First-principles data

* pyrite-type PbO2 in Pa-3, No. 205: HSE06 hybrid DFT theoretical band gap 0.00 eV [observed: PbO2 (β, P42/mnm): optical gap = 1.7 eV]
* Si32.3Mg6.2O43.1N18.5 glass: r²SCAN+rVV10 (remark: a learned potential made the glass) harmonic heat capacity (100 K) 0.228 J/(g K), harmonic heat capacity (150 K) 0.387 J/(g K), harmonic heat capacity (200 K) 0.524 J/(g K), harmonic heat capacity (250 K) 0.640 J/(g K), harmonic heat capacity (300 K) 0.738 J/(g K), harmonic heat capacity (400 K) 0.883 J/(g K)
* AlRu3Sc4 (10-11) in R-3m, No. 166, terminated by Al over Sc: r2SCAN meta-GGA work function 3.67 eV
* AuCu2Pd in Fm-3m, No. 225: r2SCAN meta-GGA states at the Fermi level per eV per atom of its element (Pd 4d) 0.27, states at the Fermi level per eV per atom of its element (Cu 3d) 0.094, states at the Fermi level per eV per atom of its element (Au 5d) 0.076
* InAlP2 (110) covered by Sm: r2SCAN meta-GGA interface energy -2.54 J/m²
* Zr2MnSe4 in C2/m, No. 12: r2SCAN meta-GGA depth of absorption at 30.4 nm by TDDFT 18.2 nm, depth of absorption at 58.4 nm by TDDFT 19.8 nm, reflectance at 30.4 nm by TDDFT 0.91 %, reflectance at 58.4 nm by TDDFT 8.6 %
* Pt5Rh2Fe2 in Fmmm, No. 69: r2SCAN meta-GGA plasma frequency 5.37 eV, rms Fermi velocity 4.75 ×10⁵ m/s, resistivity times mean free path 9.22 ×10⁻¹⁶ Ω m², lowest plasma frequency 4.72 eV, highest plasma frequency 5.85 eV, resistivity times mean free path along best axis 7.71 ×10⁻¹⁶ Ω m²
* Zn2Au5 in Ibam, No. 72: r2SCAN meta-GGA reflectance (450 nm) 65 %, reflectance (550 nm) 69 %, reflectance (633 nm) 75 %, reflectance (650 nm) 76 %
* BiBa4Te2I in I4/mmm, No. 139: r2SCAN meta-GGA hole mass (harmonic mean over directions) 0.388 m_e, shear modulus (Hill average) 15.73 GPa, Young's modulus (Hill average) 39.47 GPa, elastic constant C11 68.09 GPa, elastic constant C12 7.85 GPa
* Ti3Na2O7 in P2_1/m, No. 11: vdW-DF-cx volume 12.1 Å³ per atom [observed: volume = 12.16 Å³/atom (diffraction)]
* SnZnSe2 in I4/mcm, No. 140: r²SCAN+rVV10 volume 22.3 Å³ per atom
* Na2PtS2 in Cmc21: r²SCAN with spin–orbit coupling (remark: The undoped crystal's own electrons and holes change the coefficient by 10 μV/K or more up to 10¹⁸ per cm³ at 900 K, and the second set's often at heavier doping and lower temperature too. Those values hang on the gap, and on giving electrons and holes the same relaxation time. r2SCAN usually makes a gap too narrow. HSE06 gives these bands a gap of 2.26 eV) undoped Seebeck coefficient (a, 900 K) -417 μV/K, undoped Seebeck coefficient (b, 900 K) -41 μV/K, undoped Seebeck coefficient (c, 900 K) -354 μV/K
* AlPdCaSi2 in I-4m2, No. 119: first-order quasi-harmonic phonons in HSE06 (with r²SCAN's k-mesh correction) volume at 300 K with vibrations by HSE06 17.83 Å³ per atom, share of the positive part of the expansion at 300 K that modes with a negative Grüneisen parameter cancel, by HSE06 0.00 %
* AuNiPd2 (11-20) in R-3m, No. 166, 5.5 Å thick film: HSE12s density of states within about 0.2 eV of the Fermi level 0.231 states/eV per atom, spin polarisation near the Fermi level -14.43 %, largest spin moment on one atom 1.641 μB
* La2NiAlO6 in R-3, no spin: r2SCAN meta-GGA lattice constant a 5.406 Å, lattice constant c 13.14 Å, density 6.885 g/cm³, mean distance to the nearest neighbour 2.021 Å
* Al2GaCa, (001) surface slab, slab thickness of about 11 Å, indexed in the ordered cell, Al atoms nearest the surface replaced with Mg: DFT-LDA (remark: doubtful) density of states within about 0.2 eV of the Fermi level 0.359 states/eV per atom
* Sr2PoO in P4/nmm, No. 129: an estimate of Ce³⁺'s light (r²SCAN+U ΔSCF and a learned potential's force constants, scaled to measurement) estimated energy of Ce³⁺'s 5d-4f emission 2.24 eV
* CrSb (0001)/AlN (11-20): r²SCAN+rVV10 (remark: this method failed a lab check: work of separation) work of separation 2.16 J/m²
* AgCoIrF6 in P-31c, at 300 K: r²SCAN+U cubic forces at classical thermal displacements percent of harmonic 20, four phonon percent of heat carrying phonons scattering 14, tunnelling percent of conductivity 18
* PdMg6Sb2 in P-62m, No. 189: r2SCAN meta-GGA unscreened plasma energy of free electrons 4.00 eV, lowest plasmon 13.42 eV, sunlight absorbed by an opaque piece 47 %, daylight through a 10 nm film 25 %, width of hyperbolic range 0.00 eV, mean interband ε2 from 800 to 2500 nm 20
* EuRhTeO6 in P-31c: r2SCAN meta-GGA plasma frequency 0.30 eV, rms Fermi velocity 0.46 ×10⁵ m/s, resistivity times mean free path 281 ×10⁻¹⁶ Ω m², lowest plasma frequency 0.30 eV, highest plasma frequency 0.31 eV, resistivity times mean free path along best axis 268 ×10⁻¹⁶ Ω m²
* GaCaGe in Pnma, No. 62: r2SCAN meta-GGA states at the Fermi level 0.27 per eV per atom
* MnCo3Si4 in R3: r²SCAN with spin–orbit coupling spin magnetisation 0.27 T
* C4H10Se in P1, No. 1, biaxially strained by +1.5% in the (010) plane, cell otherwise fixed: HSE06+D3 theoretical band gap 4.85 eV